Task: estimate the r²SCAN result for ScPtZn11 (space group C2/m, monoclinic).
Answer: single-crystal elastic constant C46 2.1 GPa

Q: What does r2SCAN+rVV10 give for a (010)-oriented surface of C16H10AgClN2O4 (space group Pc, monoclinic) (outermost layer O, subsurface 2 H (out of C2H2N2), 2 C (out of C2H), ClO (out of C2H2ClO), C2H2O2, C2H2 (out of C2H2ClO), H (out of C2H), H, AgC2, 2 C, C2N2 (out of C2H2N2) and CH2, from the bulk band edges)?
A: The surface ionization potential (IP) is 7.20 eV.

Task: estimate the HSE result for HgPdCl6 (space group P-31c, trigonal).
Answer: calculated direct band gap 2.28 eV, bandgap calculated with spin–orbit coupling (SOC) 2.24 eV and calculated smallest direct gap including spin–orbit coupling (SOC) 2.24 eV

Q: What does r2SCAN+U give for Mn3Ga2O8 (space group C2/m)?
A: The energy above the hull (EAH) is 12 meV per atom and the density is 5.08 g/cm3.

Task: estimate the HSE result for a Sc atom occupying a Si lattice site paired with antisite Si on the C sublattice in 4H-SiC.
Answer: net spin moment at charge +3 0 μB, net spin moment at charge +1 0 μB, net spin moment at charge 0 1 μB and net spin moment at charge -1 0 μB

Q: What does r²SCAN give for CaAgAu2 (space group P4/mmm, tetragonal)?
A: The mean net atomic charge of Ca from Bader analysis is 1.41 e, the mean net atomic charge of Ag from Bader analysis is 0.12 e and the mean net atomic charge of Au from Bader analysis is -0.77 e.

Q: What does r²SCAN give for Ba3In2(HPO3)6 (space group R-3)?
A: The energy above the hull (EAH) is 0.0 meV per atom, the cohesive energy is 4.92 eV atom⁻¹ and the density is 3.75 g/cm3.

Task: estimate the r²SCAN result for Y4Ga2O (space group Cmce).
Answer: density 5.26 g/cm3, E_hull (compound itself excluded from the hull) 69 meV per atom, cohesive energy 4.89 eV atom⁻¹ and D(EF) 0.24 per eV per atom

Q: What does r2SCAN+rVV10 and r2SCAN give for Ga2GeTe (space group I-42d, tetragonal)?
A: The average LO phonon energy is 23 meV.

Q: What does r2SCAN+U give for Li4CoPdO6 (space group C2)?
A: The energy above the hull (EAH) is 9 meV per atom and the density is 4.71 g/cm3.

Q: What does r2SCAN+U give for KCuScF6 (space group C2, monoclinic)?
A: The magnetic moment per atom is 0.11 μB per atom.

Q: What does r2SCAN+U+rVV10 give for BiCoMn2O6 (space group P2/c, monoclinic)?
A: The formation energy from the elements is -1.66 eV atom⁻¹.

Q: What does r²SCAN give for YGeSe (space group I4/mmm, tetragonal)?
A: The unscreened Drude plasma energy is 5.23 eV, the minimum Drude plasma frequency over polarization directions is 0.88 eV, the ħω of the lowest plasmon is 17.15 eV, the plasmonic FOM (−Re ε/Im ε) at 633 nm is 0.16 and the absorptance averaged over the solar spectrum in the opaque limit is 48 %.

Task: estimate the r²SCAN result for Sc2ZrZn3 (space group P4/mmm, tetragonal).
Answer: imaginary part of the interband dielectric function at 0.5 eV 38, imaginary part of the interband dielectric function at 0.75 eV 19, imaginary part of the interband dielectric function at 1 eV 16, imaginary part of the interband dielectric function at 1.25 eV 21, imaginary part of the interband dielectric function at 1.5 eV 24 and imaginary part of the interband dielectric function at 2 eV 20

Task: estimate the GGA-PBEsol result for MgAl2O4 (space group R3m) (-2.4% uniaxial strain along [11-20]).
Answer: me* 0.41 m0

Q: What does r²SCAN give for SrGe3S4 (space group Pm, monoclinic)?
A: The k²_max (thickness-shear mode) is 2.5 %, the max. e31,f (clamped film) is 0.96 C m⁻² and the energy-harvesting figure of merit FOM_max is 3.8 GPa.

Task: estimate the r²SCAN result for La4MgZn3 (space group Pmmm, orthorhombic).
Answer: shortest La–Zn bond length 3.19 Å and shortest La–Mg bond length 3.29 Å

Task: estimate the r²SCAN result for LiPdAu2O4 (space group C2/m, monoclinic).
Answer: Pd 4d orbital occupancy per atom 7.9, occupied Pd 4d band centre relative to EF -4.13 eV, Au 5d orbital occupancy per atom 9.2, occupied Au 5d band centre relative to EF -4.01 eV, O 2p orbital occupancy per atom 4.9 and occupied O 2p band centre relative to EF -3.59 eV

Task: estimate the r2SCAN+rVV10 result for Ni3ZnC (space group Pm-3m, cubic).
Answer: modulus of rigidity (G) 63 GPa and elastic modulus (E) 171 GPa

Q: What does r²SCAN give for a (201)-oriented surface of Bi2MgO6 (space group P42/mnm, tetragonal) (outermost layer O, subsurface Bi, O, O and Mg)?
A: The vertical relaxation of surface oxygen (negative towards the centre of the slab) is 0.10 Å.

Task: estimate the r²SCAN result for BaSr7Ti8O24 (space group Pm-3m, cubic).
Answer: formation energy from the elements -3.44 eV atom⁻¹

Q: What does HSE give for Mg on Ge's site in alpha-quartz GeO2 (space group P3121) (remark: the host may rearrange around Mg_Ge(0))?
A: The acceptor ionization energy (-/0) is 2.44 eV and the (-/0) defect level below the bottom of the conduction band is 3.02 eV.

Q: What does r2SCAN+U give for Bi2V3(PO4)6 (space group P1)?
A: The saturation magnetisation μ_0M_s is 0.076 T.

Task: estimate the HSE result for a (101)-oriented surface of Sr4As2O (space group I4/mmm, tetragonal) (outermost layer SrO, subsurface Sr, from the bulk band edges).
Answer: surface electron affinity (EA) 0.68 eV

Measurements on BaAl2O4 (P63) find an optical gap of 6.5 eV (roughly, at 10 K, by ultraviolet excitation spectroscopy, on a powder) and a band gap of 5.8 eV (approximate).
Task: estimate the HSE result for BaAl2O4 (space group Pnma, orthorhombic).
Answer: calculated direct band gap 4.38 eV and bandgap calculated with spin–orbit coupling (SOC) 4.38 eV

Q: What does r²SCAN give for Er5Ni2Te2 (space group Cmcm)?
A: The 400–700 nm absorption cross section per volume of a sphere in water in the small-particle limit is 18 μm²/μm³ and the 700–1350 nm absorption cross section per volume of a sphere in water in the small-particle limit is 7.5 μm²/μm³.

Task: estimate the r²SCAN result for CeCoAl (space group C2/m).
Answer: avg. Im ε_inter for λ from 800 to 2500 nm 30

Q: What does AM05 give for K6OSeS (space group P3m1, trigonal) (SL with (m, n) = (1, 1))?
A: The directional harmonic mean hole mass ⟨1/mh*⟩⁻¹ is 1.457 m0.

Q: What does r²SCAN give for La2Cu5Ge3 (space group Ibam, orthorhombic)?
A: The 400–700 nm absorption cross section per volume of a sphere in water in the small-particle limit is 20 μm²/μm³ and the 700–1350 nm absorption cross section per volume of a sphere in water in the small-particle limit is 7.0 μm²/μm³.

Experiment gives Sr2CaWO6 (P21/c) an optical gap of 3.6 eV (at room temperature, from the onset of optical absorption).
Q: What does B3LYP give for double perovskite Sr2CaWO6 (space group P21/c, monoclinic)?
A: The calculated band gap is 4.93 eV.

Task: estimate the r2SCAN+rVV10 result for SrZrAs2 (space group P63/mmc, hexagonal).
Answer: bulk modulus 74 GPa

Task: estimate the r²SCAN result for Y6Co2Bi (space group Immm).
Answer: magnetic moment per atom 0.00 μB per atom